| crystal | space group | system | functional | result | experiment |
|---|---|---|---|---|---|
| Mo2TeSe3 | P3m1 | - | optB86b-vdW | V/N 22 Å³ per atom | - |
| ThZrP2 | R-3m | - | linear response in PBEsol | electron-phonon interaction constant λ 0.35 | - |
| zinc-blende aluminum arsenide | - | +1.5% uniaxial strain along [001] | PBEsol | lowest optical phonon frequency at Γ (imaginary shown as negative) 351.4 1/cm | - |
| Sc2GaN3 | I4/mmm, #139 | -4.5% uniaxial strain along [001], other dimensions held | PBEsol | strain energy E_s 30.58 meV per atom; uniaxial tensile stress (negative in compression) -21.74 GPa | - |
| 2H-aluminum nitride | - | at 4.5 GPa | MEAM (force field) | V/N 10 Å³ per atom | AlN (P63mc) at ambient pressure: volume = 10.43 Å³/atom (diffraction) |
| ZrI2 | Pnma | - | r²SCAN+rVV10 | enthalpy of formation -1.0 eV atom⁻¹ | ZrI2 (phase not stated): formation enthalpy = -62 kcal/mol (298 K) |
| NaSnN | P63mc, #186 | - | PBE | enthalpy of formation -0.1 eV atom⁻¹ | - |
| RbBiTi2O6 | Amm2, #38 | - | r²SCAN, of the electrons alone, at long wavelengths | index of refraction 2.200; double refraction 0.086 | - |
| scandium oxyiodide | Pmmn, #59 | - | r²SCAN | electron effective mass m* 1.46 m_0 | - |
| HfP | P-6m2 | - | r²SCAN | V/N 18 Å³ per atom | - |
| LiIn(CO3)2 | R-3, #148 | - | HSE06 | static k value 9 | - |
| ordered Ga0.5Al0.5N | P4/mmm, #123 | - | r²SCAN | lowest optical phonon frequency at Γ (imaginary shown as negative) 237.2 1/cm | - |